First-principles data

Compound	Symmetry	System	Theory	Remark	Result	experiment
In₂Ni	Fm3̄m, cubic	-	r²SCAN+rVV10	-	calculated E_gap 0.0 eV	-
Zr₅C₃N₂	R3̄m, rhombohedral	-	r2SCAN meta-GGA	-	a-axis plasma energy 6.1 eV; c-axis plasma frequency 4.6 eV	-
Ni₂YSi	P6₃/mmc, hexagonal	-	r2SCAN meta-GGA	-	L* 77; CIELAB red-green coordinate a* -2; b* 11; chroma in the CIE L*a*b* colour space 11	-
Cu₂Ni₃La	P6/mmm, hexagonal	-1.2% (0001) biaxial strain	r2SCAN meta-GGA	-	average volume per atom 14 Å3/atom	-
Li2NiSnO4	I-4m2	-	r²SCAN+U shifted to the HSE06 gap	-	direct absorption onset at α = 1 μm⁻¹ 4.15 eV; calculated onset–gap separation (E_onset − E_gap) 0.61 eV; direct absorption onset at α = 10 μm⁻¹ 5.15 eV; direct absorption coefficient at 589 nm 0.00 per μm; ideal solar cell efficiency for a 0.5 μm thick absorber with direct absorption only 0.0 %	-
Cu₂ErMg	Fm3̄m, cubic	-	HSE06 hybrid DFT	not the ground state	calculated E_gap 0.0 eV	-
corundum-type indium oxide	-	p-type transport	r²SCAN+SOC	-	maximum power factor divided by relaxation time at room temperature 35 ×10¹⁰ W/(m K² s); maximum power factor divided by relaxation time at 600 K 46 ×10¹⁰ W/(m K² s); maximum power factor divided by relaxation time at 900 K 50 ×10¹⁰ W/(m K² s)	-
CsN₃ (cesium azide)	P4/mmm, tetragonal	-	GGA-PBEsol	-	CBM effective mass 0.55 m_0	-
Zn₃AgPd₂	P4/mmm, tetragonal	-	r2SCAN meta-GGA	-	electric field gradient (EFG) Vzz at palladium nuclei 3.51 ×10²¹ V/m²; electric field gradient asymmetry η at the palladium nucleus 0.00; magnitude of CQ(Pd) 55.9 MHz; frequency of the uppermost Pd NQR line 16.8 MHz; electric field gradient (EFG) Vzz at silver nuclei 2.94 ×10²¹ V/m²; electric field gradient asymmetry η at the silver nucleus 0.00	-
CuRh₃	P4/nmm, tetragonal	-	r2SCAN meta-GGA	-	formation energy from the elements 0.0 eV per atom	-
AlFePt₂	Pmmn, orthorhombic	-	r2SCAN meta-GGA	-	average volume per atom 14 Å3/atom	-
4H-zinc sulfide	P6₃mc, hexagonal	-	PET-MAD-S 1.6 (machine-learned potential)	-	average volume per atom 20 Å3/atom	volume = 19.81 Å³/atom (4-layer polytype, diffraction)
Ni₅Sc₆(0 0 1)	Immm, orthorhombic	top layer Sc₂Ni, then Sc₂Ni and Ni	r2SCAN meta-GGA	-	workfunction 3.3 eV	-
Ga₂Ta₃	P4/mbm, tetragonal	-	r²SCAN+rVV10	-	formation energy from the elements -0.4 eV per atom	-
CaAs₂O₆	P3̄1m, trigonal	N(O), Δμ at the growth limit of lowest defect ΔHf	r²SCAN with HSE06 band edges	-	E_form (EF at midgap) 3.80 eV	-
Ti2Pd3Au	P4mm	-	r2SCAN meta-GGA	-	imaginary part of the interband dielectric function at 3 eV 24; imaginary part of the interband dielectric function at 5 eV 9.0	-
Ti₂GeSi	P2₁/m, monoclinic	calculated at 600 K	r2SCAN meta-GGA	-	50% quantile of the κL-weighted phonon frequency distribution 102 cm-1; 90% quantile of the κL-weighted phonon frequency distribution 226 cm-1	-
Pt₂Y₆Se₃S	C2/m, monoclinic	-	r2SCAN meta-GGA	-	elastic stiffness C46 10.7 GPa	-
CuIr₂Rh₃	P4/mmm, tetragonal	-	r2SCAN meta-GGA	-	ρ × λ (worst axis) 7.08 ×10⁻¹⁶ Ω m²	-
Co₃FrO₆	C2/m, monoclinic	-	HSE06 hybrid DFT	-	magnitude of the largest Co magnetic moment within atomic spheres 1.04 Bohr magnetons	-
La₂SrO₄	Cmcm, orthorhombic	-	r²SCAN shifted to the HSE06 gap	-	n(0) 1.95; clamped-ion dielectric permittivity ε(∞) 3.80; n(589 nm) 1.99; Δn(λ → ∞) 0.053; birefringence (λ = 589 nm) 0.058; Abbe number Vd 36	-
NiCuP₂O₇	P1̄, triclinic	-	HSE06 hybrid DFT	-	magnitude of the largest Ni magnetic moment within atomic spheres 1.75 Bohr magnetons; magnitude of the largest Cu magnetic moment within atomic spheres 0.79 Bohr magnetons	-
enstatite (magnesium metasilicate)	-	F(O), 8c site (0.19, 0.57, 0.98)	r²SCAN with HSE06 band edges	-	zero-phonon line for hole capture in charge state -1 5.47 eV; relaxation energy E_rel (hole capture, initial charge -1) 1.96 eV; average phonon energy for hole capture in charge state -1 77 meV; lower bound on the Huang–Rhys factor S for hole capture in charge state -1 25.5; classical NMP hole-capture barrier (initial charge state -1) 1.57 eV; free-to-bound emission peak (radiative hole capture, initial q = -1) 3.51 eV	-
AgPt₈Y₃	R3m, rhombohedral	-	r2SCAN meta-GGA	-	reflectivity at 450 nm 61 %; reflectivity at 550 nm 59 %; reflectivity at 633 nm 52 %; reflectivity at 650 nm 51 %	-
ZnPt₅Nb	P4/mmm, tetragonal	-	r2SCAN meta-GGA	-	imaginary part of the interband dielectric function at 0.5 eV 5.4; imaginary part of the interband dielectric function at 0.75 eV 10; imaginary part of the interband dielectric function at 1 eV 21; imaginary part of the interband dielectric function at 1.25 eV 32; imaginary part of the interband dielectric function at 1.5 eV 31; imaginary part of the interband dielectric function at 2 eV 35	-
WMoNi2P4	P-6m2	-	r2SCAN meta-GGA	-	W 5d partial density of states at the Fermi level per eV per W atom 0.30; Mo 4d partial density of states at the Fermi level per eV per Mo atom 0.37; Ni 3d partial density of states at the Fermi level per eV per Ni atom 0.30; P 3p partial density of states at the Fermi level per eV per P atom 0.12	-
weberite-type NbLa₃O₇(0 1 0)	Pnma, orthorhombic	top layer La, then 2 O, from the bulk band edges	HSE06 hybrid DFT	-	surface IP 3.8 eV	-
Cu9SnRh2	Immm	-	r2SCAN meta-GGA	-	average volume per atom 13 Å3/atom	-
O3-RhNaO₂	-	Rh(Na)	DD-RSH-CAM	further charges may be stable	trap level Et − Ev (0/1+) 1.63 eV; trap depth Ec − Et (0/1+) 2.73 eV	-
Ga₄Ir₅Ti	P4/mmm, tetragonal	-	r2SCAN meta-GGA	-	Ti 3d partial density of states at the Fermi level per eV per Ti atom 0.72; Ir 5d partial density of states at the Fermi level per eV per Ir atom 0.55; Ga 4s partial density of states at the Fermi level per eV per Ga atom 0.061; Ga 4p partial density of states at the Fermi level per eV per Ga atom 0.11	-
zircon-type dysprosium vanadate	-	-	HSEsol	-	modulus of elasticity in shear (isotropic) 56.5 GPa; polycrystalline Young's modulus E 151 GPa; aggregate Poisson's ratio 0.334; C11 275 GPa; C12 52.7 GPa; C13 94.5 GPa	C11 = 242 GPa (tetragonal I4_1/amd, 298 K, Brillouin scattering), C12 = 50 GPa
Pd₂CaSb	R3̄m, rhombohedral	-	r2SCAN meta-GGA	-	small-sphere absorption in water over the 400–700 nm range 30 μm²/μm³; small-sphere absorption in water over the 700–1350 nm range 5.8 μm²/μm³	-